Simulation summary

Rb2RuCl4F2 (space group C2/m) / r²SCAN+rVV10 / Néel transition temperature 6.2 K / magnetic ordering temperature in the mean-field approximation 8.5 K / Curie–Weiss temperature -7.7 K / width of the magnon spectrum 2.3 meV / maximum magnon velocity 1.7 km/s / lowest magnon velocity 0.92 km/s
K3Fe2Cl9 (space group P-3m1) / r²SCAN+U+rVV10 / Néel transition temperature 138 K / magnetic ordering temperature in the mean-field approximation 284 K / Curie–Weiss temperature -383 K / width of the magnon spectrum 27 meV / maximum magnon velocity 11 km/s
LaCr2C2 (space group I4/mmm) / r2SCAN (remark: The state that began with all its spins parallel has moments of quite other sizes, and lies 66 meV per spin above this order in r2SCAN, which is far less than in the model. So its spins don't follow the model, and none of these values can be relied on) / Néel transition temperature 768 K / magnetic ordering temperature in the mean-field approximation 1030 K / width of the magnon spectrum 608 meV / maximum magnon velocity 120 km/s / lowest magnon velocity 77 km/s
In2VTe4 (space group P-3m1) / r²SCAN+rVV10 / Néel transition temperature 49 K / magnetic ordering temperature in the mean-field approximation 149 K / Curie–Weiss temperature 149 K / width of the magnon spectrum 42 meV
CoF3 (space group P4/mbm) / r²SCAN+U / Néel transition temperature 578 K / magnetic ordering temperature in the mean-field approximation 826 K / Curie–Weiss temperature -909 K / width of the magnon spectrum 108 meV / maximum magnon velocity 36 km/s; vs lab value: CoF3 (R-3c): Néel temperature 460 K
tetragonal TaMo2O6 (space group No. 102) / r²SCAN+U / Néel transition temperature 147 K / magnetic ordering temperature in the mean-field approximation 274 K / Curie–Weiss temperature 99 K / width of the magnon spectrum 101 meV / maximum magnon velocity 9.9 km/s
triclinic KMo2(P2O7)2 (space group No. 2) / r²SCAN+U / Néel transition temperature 12 K / magnetic ordering temperature in the mean-field approximation 16 K / Curie–Weiss temperature 5.0 K / width of the magnon spectrum 6.0 meV / maximum magnon velocity 1.2 km/s / lowest magnon velocity 0.71 km/s
tetragonal HfZr2Co2 (space group No. 127) / r2SCAN / Néel transition temperature 336 K / magnetic ordering temperature in the mean-field approximation 434 K / Curie–Weiss temperature -23 K / width of the magnon spectrum 379 meV / maximum magnon velocity 96 km/s / lowest magnon velocity 67 km/s
monoclinic MnSeO4·H2O (space group No. 15) / r²SCAN+U / Néel transition temperature 19 K / magnetic ordering temperature in the mean-field approximation 28 K / Curie–Weiss temperature -31 K / width of the magnon spectrum 3.0 meV / maximum magnon velocity 1.6 km/s / lowest magnon velocity 1.1 km/s
V5Ga3 (space group I4/mcm) / r2SCAN / Néel transition temperature 612 K / magnetic ordering temperature in the mean-field approximation 983 K / Curie–Weiss temperature -1450 K
tetragonal BaCo2V2O8 (space group No. 142) / r²SCAN+U / Néel transition temperature 11 K / magnetic ordering temperature in the mean-field approximation 52 K / Curie–Weiss temperature -40 K / width of the magnon spectrum 9.5 meV / maximum magnon velocity 2.8 km/s / lowest magnon velocity 0.72 km/s
orthorhombic Co2(SeO3)F2 (space group No. 62) / r²SCAN+U / Néel transition temperature 22 K / magnetic ordering temperature in the mean-field approximation 35 K / Curie–Weiss temperature -45 K / width of the magnon spectrum 6.9 meV / maximum magnon velocity 2.6 km/s / lowest magnon velocity 0.76 km/s